Simulation summary

HSE gives Cs3PrAc2O6 (C2/m) (remark: 4f levels left out) a computed Eg^dir of 3.85 eV, a computed E_gap with SO coupling of 3.64 eV and a computed lowest direct energy gap with spin–orbit effects of 3.64 eV.
HSE gives AlTlSiO4 (Pnma) a computed Eg^dir of 4.86 eV.
r²SCAN+rVV10 gives Li2C5O5·2H2O (C2/c) a computed Eg^dir of 1.89 eV.
r²SCAN predicts that Ti-umbite (K2TiSi3O9·H2O) has a computed Eg^dir of 4.05 eV.
HSE gives Mg2CaSe3 (Immm) a computed Eg^dir of 3.12 eV, a computed E_gap with SO coupling of 3.00 eV and a computed lowest direct energy gap with spin–orbit effects of 3.00 eV.
GW (G₀W₀@r²SCAN) gives HfCa2O4 (Pbam) a computed Eg^dir of 6.27 eV, a quasiparticle weight at the valence band maximum of 0.78, a Z_CBM of 0.84, a computed E_gap with SO coupling of 6.27 eV and a computed lowest direct energy gap with spin–orbit effects of 6.27 eV.
r²SCAN+U gives VBaF4 (Cmcm) a computed Eg^dir of 2.74 eV.
HSE predicts that KGa3 (I-4m2) has a computed Eg^dir of 0.67 eV and a computed E_gap with SO coupling of 0.55 eV.
r²SCAN+U predicts that Pr2NiCoO6 (P21/c) (remark: 4f levels left out) has a computed Eg^dir of 1.13 eV.
r²SCAN predicts that Rb2LiYbF6 (Fm-3m) has a computed Eg^dir of 1.20 eV and a computed E_gap with SO coupling of 0.88 eV.
HSE predicts that CdSrAsI (R-3m) has a computed Eg^dir of 1.43 eV, a computed E_gap with SO coupling of 1.30 eV and a computed lowest direct energy gap with spin–orbit effects of 1.31 eV.
r²SCAN+rVV10 predicts that BiScIrO6 (P312) has a computed Eg^dir of 0.28 eV.
HSE gives LiVMoS4 (Pmma) a computed Eg^dir of 1.55 eV.
r²SCANh gives Tl2Cu2SnS4 (Ibam) a computed Eg^dir of 1.53 eV, a density ρ of 6.27 g/cm³ and a formation energy ΔEcp relative to the most competing phases of 17 meV/atom.
HSE gives TcSrO3 (Imma) a computed Eg^dir of 2.67 eV.
HSE predicts that WRb2O4 (C2/m) has a computed Eg^dir of 6.31 eV, a computed E_gap with SO coupling of 6.17 eV and a computed lowest direct energy gap with spin–orbit effects of 6.31 eV.
HSE predicts that AlGeTe (R-3m) has a computed Eg^dir of 1.30 eV and a computed E_gap with SO coupling of 1.23 eV.
HSE gives Ti2Pb4Sb2O13 (P1) a computed Eg^dir of 3.20 eV.
r²SCAN predicts that Lu2O5C (Fmm2) has a computed Eg^dir of 4.70 eV.
As measured, Sc2Se3 (Fddd) has a band gap of 2.13 eV. r²SCAN predicts that Sc2Se3 (Fddd) has a computed Eg^dir of 0.99 eV.
HSE gives Cd2Mg2Te3Se (Cm) a computed Eg^dir of 2.13 eV.
HSE gives FeP2O7 (Cc) a computed Eg^dir of 2.20 eV.
Measurements on VS4 (C2/c) find a band gap of 1.0 eV (approximate). HSE gives patronite VS4 a computed Eg^dir of 2.63 eV.
r²SCAN+rVV10 gives CSe2 (I-42d) a computed Eg^dir of 1.44 eV.
r²SCAN gives CdMg2P2 (P3m1) a computed Eg^dir of 1.49 eV.
r²SCANh gives MoIn2O6 (P321) a computed Eg^dir of 3.24 eV, a computed E_gap with SO coupling of 3.23 eV and a density ρ of 6.43 g/cm³.
HSE predicts that NbCu2CsSe2S2 (Ama2) has a computed Eg^dir of 2.61 eV.
HSE gives WCdMg2O6 (P2_1) a computed Eg^dir of 4.49 eV.
When Ga2MnSe4 (I-4) is measured, the optical gap is 2.5 eV (at 298 K, from a Tauc plot of absorption, on a single crystal) and the band gap is 2.5 eV (single crystal, 298 K, optical absorption edge). HSE predicts that Ga2MnSe4 (I-42m) has a computed Eg^dir of 1.98 eV and a computed E_gap with SO coupling of 1.90 eV.
r²SCAN+rVV10 gives CsBiCdCl6 (P312) a computed Eg^dir of 4.54 eV and a computed E_gap with SO coupling of 3.33 eV.
GW (G₀W₀@r²SCAN) gives ZnMg2O3 (P-3m1) a computed Eg^dir of 6.05 eV, a quasiparticle weight at the valence band maximum of 0.79, a Z_CBM of 0.85, a computed E_gap with SO coupling of 5.93 eV and a computed lowest direct energy gap with spin–orbit effects of 6.05 eV.
r²SCAN+rVV10 gives AgCsBr6 (P-1) a computed Eg^dir of 0.51 eV.